Reported measurements

[lab-measured] Na4BeAlSi4ClO12 (I-4, 46 atoms per cell, 306 K, diffraction): unit cell volume = 659 Å³
[lab-measured] Cd3Ce (Fe3Al type (D0_3), Fm-3m, 16 atoms per cell): unit cell volume = 377.6 Å³